- LiCu$_{2}$O$_{2}$ (space group #62): r2SCAN+U maximum spin moment within an atomic sphere 0.64 μB, energy difference E$_{non}$-AM − E$_{AM}$ between the most stable non-altermagnetic and altermagnetic orders -4.1 meV per magnetic atom [experimental value: ordered moment 0.85 μB (for Cu, give or take 0.15, the largest in an elliptical helix, the least 0.45 μB, at 12 K, by NMR and neutron diffraction, on a single crystal)]
- K$_{2}$NpSe$_{3}$ (space group #12): r2SCAN+rVV10 maximum spin moment within an atomic sphere 3.06 μB
- Gd$_{2}$Ni$_{2}$In (space group #65): r2SCAN maximum spin moment within an atomic sphere 7.09 μB
- TaCo (space group #62): r2SCAN maximum spin moment within an atomic sphere 0.98 μB, energy difference E$_{non}$-AM − E$_{AM}$ between the most stable non-altermagnetic and altermagnetic orders -46 meV per magnetic atom